compound	symmetry	case	theory	remark	result	measured
K2CrS2	Immm	-	DFT-r2SCAN	-	net spin moment 0.00 μ_B/atom	-
CaIrGe3	I4mm	-	DFT-r2SCAN	-	net spin moment 0.00 μ_B/atom	-
1T-titanium(IV) selenide	-	atomically thin sheet, 2 ML	PBE+D3(BJ)	-	cleavage energy 0.60 J/m²	-
Cs4SnSeCl4	P21/m	-	r²SCAN+rVV10	-	computed band gap Eg 2.00 eV	-
MgCNi3	Pm-3m	-1% (001) biaxial strain	DFT-PBEsol	-	volume 10.6 Å^3/atom	-
CsNi3F12	P-3	element: Ni	PBEsol+U+V (U and V by linear response)	-	largest magnetic moment on any atom calculated with PBEsol+U+V 2.14 μ_B	-
Ni2AsSe	P-6m2	-	DFT-PBE	-	density ρ 7.49 g/cc; E_coh per atom 4.03 eV per atom; density of states at the Fermi energy 0.66 per eV per atom	-
2H-carborundum	-	-1.6% (11-20) biaxial strain	r²SCAN+D4	-	computed Eg^dir 4.379 eV	unstrained SiC (cubic, F-43m): smallest direct gap 6.0 eV (300 K)
Li2HgSnSe4	I-42m	-	r²SCAN+rVV10	-	volume 25.7 Å^3/atom	-
FeVF6	R-3	start: r²SCAN	G0W0 from r²SCAN	-	spin splitting of the conduction band edge (r2SCAN+G0W0) 1.63 eV; spin splitting ΔE_VBM (G₀W₀/r²SCAN) 2.74 eV	-
HgAl2S4	I-4	-	r²SCAN, of the electrons alone, at long wavelengths	-	real part of the refractive index 2.295; birefringence magnitude 0.088	-
GaTeF	Cmce	-	r²SCAN+rVV10	-	volume 26.5 Å^3/atom	-
Y2Ru2I	P63/mmc	-	r²SCAN+rVV10	-	volume 26.0 Å^3/atom	-
L12 trinickel silicide	-	+1% (001) biaxial strain	AM05	-	min. optical phonon freq. at Γ (imag. as negative) 200.9 1/cm	-
Zr2Ni	I4/mcm	+2.4% [100] uniaxial strain, lateral dimensions fixed	DFT (LDA)	-	density of states within about 0.2 eV of the Fermi energy 1.074 states/eV per atom	-
Nb9Ni4Ge	I4/mcm	-	DFT-r2SCAN	-	density ρ 8.73 g/cc; signed distance to the hull of all other phases (positive above) 20 meV/atom; E_coh per atom 5.97 eV per atom; density of states at the Fermi energy 0.93 per eV per atom	-
antifluorite Mg2Sn	Fm-3m	-	PET-OMAD-S (machine-learned potential)	without LO-TO splitting	highest phonon wavenumber at q = 0 (without LO–TO splitting) 210 1/cm	highest zone-centre phonon 221 cm⁻¹ (antifluorite, ceramic, 300 K, Raman spectroscopy)
Zn7Se5Br4	I-4m2	-	r²SCAN+rVV10	-	E_form -0.89 eV per atom	-
Zr7ZnP8	Fm-3m	-	r²SCAN, from the optical spectrum	-	ωp,intra 4.66 eV	-
NbNS	Pmmn	-	r²SCAN+D3	-	volume 17.2 Å^3/atom	-
K2NaIrF6	Fm-3m	-	r²SCAN+rVV10	-	net spin moment 0.00 μ_B/atom	-
CuIrS4	P21/c	-	r²SCAN+rVV10	-	volume 15.6 Å^3/atom	-
CsMoBr3	I4/mcm	-	r²SCAN+U+rVV10	-	density ρ 4.59 g/cc; signed distance to the hull of all other phases (positive above) 135 meV/atom	-
LuVGe	P4/nmm	-	DFT-r2SCAN	-	density ρ 9.05 g/cc; signed distance to the hull of all other phases (positive above) 24 meV/atom; E_coh per atom 4.94 eV per atom; density of states at the Fermi energy 0.43 per eV per atom	-